MgCd3(CO3)4 [R-3]
functional: HSE06
calculated energy band gap: 5.02 eV

ZnS [No. 186]
functional: GW (G₀W₀@r2SCAN)
calculated energy band gap: 3.66 eV
experimental value: ZnS (zinc blende, F-43m): band gap 3.68 eV (direct, bulk)

AlAsO4 [No. 20]
functional: HSE06
calculated energy band gap: 6.23 eV

CoRuZrSc [No. 99], under biaxial strain of +2.4% in the (100) plane
functional: HSE06
calculated energy band gap: 0.00 eV

TaBiRa2O6 [No. 12]
functional: HSE06
calculated energy band gap: 3.79 eV

MgCoMn3O8 [C2/m]
functional: HSE06
remark: In HSE06's run a moment on Co fell from 1.80 to 0.03 μB. In many like cases that we examined, a state that kept its moment lay lower in HSE06, so this gap may be a higher state's, and far off
calculated energy band gap: 2.81 eV

Al6Co6Ti [No. 71]
functional: r2SCAN
calculated energy band gap: 0.00 eV

Be2SiO4 [Pmn21]
functional: r2SCAN
calculated energy band gap: 6.98 eV
experimental value: Be2SiO4 (R-3): band gap 8.5 eV (single crystal, 300 K, estimate from VUV reflection and luminescence excitation spectra)

SnAl16In14TcSb32 [No. 111]
functional: HSE06
calculated energy band gap: 0.26 eV

Ga3InTeSe3 [No. 8]
functional: HSE06+D3(BJ)
calculated energy band gap: 1.19 eV

Ge2C3 [No. 160], at 2 gigapascals
functional: r2SCAN
calculated energy band gap: 0.00 eV

Ni7V [No. 225]
functional: r2SCAN
calculated energy band gap: 0.00 eV

(100)-oriented Ni4PtCo2 surface [No. 44], 3.8 Å thick
functional: r2SCAN
calculated energy band gap: 0.00 eV

Pb3Sn3Se2Te4 [C2/m], +3% biaxial strain in the (010) plane
functional: HSE06
calculated energy band gap: 0.48 eV

PdMgO3 [No. 161]
functional: HSE06
calculated energy band gap: 2.14 eV

CrMgRbF6 [No. 74]
functional: HSE06
calculated energy band gap: 5.13 eV

Sc3Ru2Cu [P4/mmm], (110) surface, 9.1 Å film
functional: HSE06
calculated energy band gap: 0.00 eV

VNa2S2F [No. 12]
functional: HSE06
remark: doubtful
calculated energy band gap: 1.74 eV

LaRu2Ge2 [I4/mmm], (100) surface, 4.3 Å film
functional: HSE12s
calculated energy band gap: 0.00 eV

Mn3Mo2Si [No. 166]
functional: WC
calculated energy band gap: 0.00 eV

Sc3Ni6ZnIn2 [Immm]
functional: HSE06
calculated energy band gap: 0.00 eV

AgKCsBr4 [No. 63]
functional: HSE06
calculated energy band gap: 0.00 eV

C18H48Ge4Si [No. 146]
functional: r2SCAN+rVV10
calculated energy band gap: 4.90 eV

Al3GaO6 [No. 146]
functional: HSE06
calculated energy band gap: 6.88 eV
experimental value: Al3GaO6 (alloy, R-3c): band gap 7.88 eV (film, XPS energy-loss onset)